Calculated properties

DFT-PBEsol gives a neutral Fe vacancy (site 2 of 3) in Fe5NiB6 (Amm2) (36-atom cell) a near-Fermi-level density of states (DOS, window half-width ≈ 0.4 eV) of 0.691 states/eV per atom, a spin polarization around the Fermi energy of -37.49 %, a net spin magnetization integrated over the cell of 10.68 μ_B and a highest spin moment of any atom of 1.070 μ_B.

DFT (r2SCAN) gives Ta2NbFe8Ga (P3m1, trigonal) a magnetic moment of 1.33 μB per atom.

r2SCAN with spin–orbit coupling predicts that TaOCl2 (C2/m) has an energy separation of the spin-split valence bands of 0.00 meV, a coefficient α of the SOC-induced valence-band spin splitting of 0.00 eV Å, a conduction-band spin splitting of 0.00 meV and a k-linear conduction-band spin-splitting coefficient of 0.00 eV Å.

r2SCAN+rVV10 predicts that Pnma SrH2(100) on Pnma Cs2S(100) has an ideal work of separation of 0.161 J/m^2, a minimum atom–atom distance between film and substrate of 3.21 Å and an interface dipole potential of 0.380 eV.

r2SCAN+rVV10 predicts that N38Si62 glass (density 2.821 g/cm³) (remark: a learned potential made the glass) has a harmonic heat capacity at 100 K of 0.207 J g⁻¹ K⁻¹, a harmonic heat capacity at 150 K of 0.366 J g⁻¹ K⁻¹, a harmonic heat capacity at 200 K of 0.503 J g⁻¹ K⁻¹, a harmonic heat capacity at 250 K of 0.615 J g⁻¹ K⁻¹, a harmonic heat capacity at 300 K of 0.704 J g⁻¹ K⁻¹ and a harmonic heat capacity at 400 K of 0.828 J g⁻¹ K⁻¹.

r2SCAN+rVV10 gives K3Y2CrSe6 (C2/m) a μ_0M of 0.11 T.

DFT (r2SCAN) gives RhPtP (Pcca) an ε_2 at 0.5 eV excluding the intraband (Drude) term of 32, an ε_2 at 0.75 eV excluding the intraband (Drude) term of 25, an ε_2 at 1 eV excluding the intraband (Drude) term of 26, an ε_2 at 1.25 eV excluding the intraband (Drude) term of 25, an ε_2 at 1.5 eV excluding the intraband (Drude) term of 22 and an ε_2 at 2 eV excluding the intraband (Drude) term of 17.

DFT (r2SCAN) gives BaCu4TiO(PO4)4 (P42_12, tetragonal) a shear elastic modulus of 39.5 GPa, a modulus of elasticity of 102 GPa, a Poisson's ratio σ of 0.29, a D_calc of 4.21 g/cm^3, a bulk modulus −V(∂P/∂V) of 79.1 GPa and a universal anisotropy index (5G_V/G_R + K_V/K_R − 6) of 1.0.

r2SCAN+rVV10 with HSE06 band edges predicts that lanthanum scandate (100) [Pnma]/InGaSb2(100) [P-4m2] [zincblende (110)] has an E_v(LaScO3) - E_v(InGaSb2) of -3.41 eV and an E_c(LaScO3) - E_c(InGaSb2) of 2.31 eV.

r2SCAN+rVV10 gives Ca2MgAs2 (Cmc2_1, orthorhombic) a percent a-axis strain at 1% volumetric strain of 0.18, a percent change in lattice parameter b per 1% change in volume of 0.25 and a linear strain along c (%) per 1% increase in volume of 0.56.

r2SCAN with spin–orbit coupling gives electrons in Bi3NbO7 (C222_1, orthorhombic) a Seebeck coefficient at 900 K and a carrier concentration of 1e+18 cm⁻³ of -725 μV K⁻¹, a Seebeck coefficient at 900 K and a carrier concentration of 1e+19 cm⁻³ of -527 μV K⁻¹, a Seebeck coefficient at 900 K and a carrier concentration of 1e+20 cm⁻³ of -333 μV K⁻¹ and a Seebeck coefficient at 900 K and a carrier concentration of 1e+21 cm⁻³ of -157 μV K⁻¹.

DFT (r2SCAN) predicts that Ac4Sb3F3 (R-3m) has a D_calc of 7.75 g/cm^3, an energy relative to the most stable decomposition products of 99 meV atom⁻¹ and an E_coh per atom of 5.08 eV atom⁻¹.

r2SCAN+U predicts that the lithium manganese sulfate (0 1 1) surface (P2_1/c, monoclinic) (top layer O, then Li, O, S and O) has a theoretical surface band gap of 4.49 eV.

DFT (r2SCAN) predicts that Fe3Pd4Au (Pmma, orthorhombic) has a worst-axis resistivity scaling figure of merit ρ_0 × λ of 16.8 ×10⁻¹⁶ Ω m² and a spin polarization of the current of 74 %.

r2SCAN with spin–orbit coupling predicts that electrons in anatase hafnia (I4_1/amd, tetragonal) has a Seebeck coefficient at 900 K and a carrier concentration of 1e+18 cm⁻³ of -603 μV K⁻¹, a Seebeck coefficient at 900 K and a carrier concentration of 1e+19 cm⁻³ of -406 μV K⁻¹, a Seebeck coefficient at 900 K and a carrier concentration of 1e+20 cm⁻³ of -215 μV K⁻¹ and a Seebeck coefficient at 900 K and a carrier concentration of 1e+21 cm⁻³ of -69 μV K⁻¹.

r2SCAN with spin–orbit coupling predicts that V2CrCo3 (Cmmm, orthorhombic) has an orbital magnetic moment of vanadium with spins along c of -0.003 μ_B and a V orbital magnetic moment (spin quantization axis along a) of 0.002 μ_B.

DFT (r2SCAN) gives Ta8VGa2 (C2/m) a mean atomic volume of 17.1 Å3/atom.

DFT (r2SCAN) gives Ti2Ta2NbB6 (Cmmm) a worst-axis resistivity scaling figure of merit ρ_0 × λ of 29.3 ×10⁻¹⁶ Ω m².

r2SCAN with spin–orbit coupling gives holes in BaMgH4 (Cmcm, orthorhombic) a Seebeck coefficient at 600 K and a carrier concentration of 1e+18 cm⁻³ of 519 μV K⁻¹, a Seebeck coefficient at 600 K and a carrier concentration of 1e+19 cm⁻³ of 323 μV K⁻¹, a Seebeck coefficient at 600 K and a carrier concentration of 1e+20 cm⁻³ of 145 μV K⁻¹ and a Seebeck coefficient at 600 K and a carrier concentration of 1e+21 cm⁻³ of 45 μV K⁻¹.

DFT (r2SCAN) predicts that ScCr6Si6 (P6/mmm, hexagonal) has a CIELAB lightness L* of 76, a CIELAB a* (+ red, − green) of -2, a yellowness (b*) of 4 and a metric chroma C*_ab of 5.

r2SCAN with HSE06 band edges gives a Sb monovacancy (VSb) in Zn2Si2SbAs3 (C2, monoclinic) (remark: further charges may be stable) a ZPL (e⁻ capture at q = 0) of 1.01 eV, a relaxation energy for electron capture in charge state 0 of 0.48 eV, a peak emission energy E_em for electron capture at charge 0 (if radiative) of 0.53 eV and an emission FWHM at 300 K for electron capture in charge state 0 of 0.38 eV.

r2SCAN+rVV10 predicts that WMoSe4 (Pmma, orthorhombic) has a D_calc of 7.98 g/cm^3, an energy relative to the most stable decomposition products of -1 meV atom⁻¹ and an E_coh per atom of 4.89 eV atom⁻¹.

derived from a Pourbaix diagram (r2SCAN+U, with tabulated energies of ions and oxides) predicts that Mn2HfO6 (P-31m, trigonal) has a largest thermodynamic driving force for aqueous decomposition at pH 14 over the 0.6 to 1.5 V potential window, normalized per Mn atom of 0.58 eV.

r2SCAN+U predicts that Cs4UBr7 (C2/m) has a mean atomic volume of 46.0 Å3/atom.